DFT results

TiNbAu (P4/nmm, no. 129); MACE-MPA-0 (machine-learned potential); lowest optical phonon frequency at Γ (imaginary shown as negative): 77.32 cm^-1
B3AlP4 (Amm2); r2SCAN; lowest optical phonon frequency at Γ (imaginary shown as negative): 128.6 cm^-1
Be2Zn3S3Se2 (R3m, no. 160); PET-OMat-S (machine-learned potential); lowest optical phonon frequency at Γ (imaginary shown as negative): 47.18 cm^-1; mean phonon thermal conductivity κph at a temperature of 300 K: 13.63 W/mK; κph(300 K) perpendicular to the c axis: 15.67 W/mK; c-axis lattice thermal conductivity at 300 K: 9.565 W/mK; average κL at 300 K (isotopically pure): 14.58 W/mK
Sr3Sc2Cu2O5Te2 (I4/mmm); MACE-MPA-0+D3(BJ) (machine-learned potential); lowest optical phonon frequency at Γ (imaginary shown as negative): -68.64 cm^-1
MgHgGe2As4 (I-4, no. 82), uniaxial [001] strain of -1.2%; r2SCAN; lowest optical phonon frequency at Γ (imaginary shown as negative): 41.59 cm^-1
PdIn2 (I4/mcm, no. 140), biaxial ε∥ = +1.6%, (100) plane; MACE-MPA-0 (machine-learned potential); lowest optical phonon frequency at Γ (imaginary shown as negative): 63.32 cm^-1
BaMn2Sn2 (I4/mmm, no. 139); MACE-MPA-0 (machine-learned potential); lowest optical phonon frequency at Γ (imaginary shown as negative): 31.13 cm^-1
TiZn (P4/nmm, no. 129), in the unit cell of TiAg; HSE06; lowest optical phonon frequency at Γ (imaginary shown as negative): 95.58 cm^-1
Mn2CoGe (F-43m), -1% biaxial strain in the (001) plane; PET-OMat-S (machine-learned potential); lowest optical phonon frequency at Γ (imaginary shown as negative): 212.5 cm^-1
2H-WSe2, biaxial ε∥ = +4.5%, (0001) plane; rVV10; lowest optical phonon frequency at Γ (imaginary shown as negative): 19.69 cm^-1; mean phonon thermal conductivity κph at a temperature of 300 K: 23.73 W/mK; κph(300 K) perpendicular to the c axis: 34.28 W/mK; c-axis lattice thermal conductivity at 300 K: 2.634 W/mK; average κL at 300 K (isotopically pure): 24.94 W/mK; vs experiment: unstrained WSe2 (P63/mmc): thermal conductivity 40 W/(m K) (in the basal plane, 295 K, time-domain thermoreflectance), thermal conductivity 2.2 W/(m K) (along c, 295 K, time-domain thermoreflectance)
LuC3O6H3 (R3m, no. 160); r2SCAN; lowest optical phonon frequency at Γ (imaginary shown as negative): 137.9 cm^-1; mean electronic dielectric constant ε∞: 3.013; static refractive index n(0) averaged over directions: 1.736; birefringence Δn (ne − no): -0.013
Mg3Cu2Tl (P4/mmm, no. 123); r2SCAN; lowest optical phonon frequency at Γ (imaginary shown as negative): 41.97 cm^-1
LiZn2GaAl (I-4m2); HISS; lowest optical phonon frequency at Γ (imaginary shown as negative): 96.94 cm^-1
LaYCN2O2 (P3m1), at 5 GPa; SevenNet-l3i5 (machine-learned potential); lowest optical phonon frequency at Γ (imaginary shown as negative): 101.6 cm^-1
LiSr2AuO4 (P4/mmm, no. 123); r2SCAN; lowest optical phonon frequency at Γ (imaginary shown as negative): 102.6 cm^-1; mean electronic dielectric constant ε∞: 4.054; static refractive index n(0) averaged over directions: 2.014
Sb4O2S2TeSe (Cm, no. 8); r2SCAN+D3(BJ); lowest optical phonon frequency at Γ (imaginary shown as negative): 22.15 cm^-1
CdHg2Zn2Te5 (I-4m2, no. 119); Stillinger-Weber (force field); lowest optical phonon frequency at Γ (imaginary shown as negative): 32.59 cm^-1
wolframite-type MgMoO4 (P2/c, no. 13); vdW-DF3-opt2; lowest optical phonon frequency at Γ (imaginary shown as negative): 110.3 cm^-1
Sr2InO4 (I4/mmm, no. 139); PBEsol; lowest optical phonon frequency at Γ (imaginary shown as negative): 25.49 cm^-1
ScZnAsO (R-3m, no. 166); MACE-MPA-0 (machine-learned potential); lowest optical phonon frequency at Γ (imaginary shown as negative): 79.75 cm^-1
TiAu4 (I4/mmm, no. 139); PET-OMAD-S (machine-learned potential); lowest optical phonon frequency at Γ (imaginary shown as negative): -37.54 cm^-1
delafossite AgInO2 (R-3m); r2SCAN; lowest optical phonon frequency at Γ (imaginary shown as negative): 80.80 cm^-1
SrCaAuAs (F-43m, no. 216); HSE06; lowest optical phonon frequency at Γ (imaginary shown as negative): 65.27 cm^-1
ordered Hf0.5Ti0.5V2 (F-43m, no. 216); r2SCAN; lowest optical phonon frequency at Γ (imaginary shown as negative): -151.8 cm^-1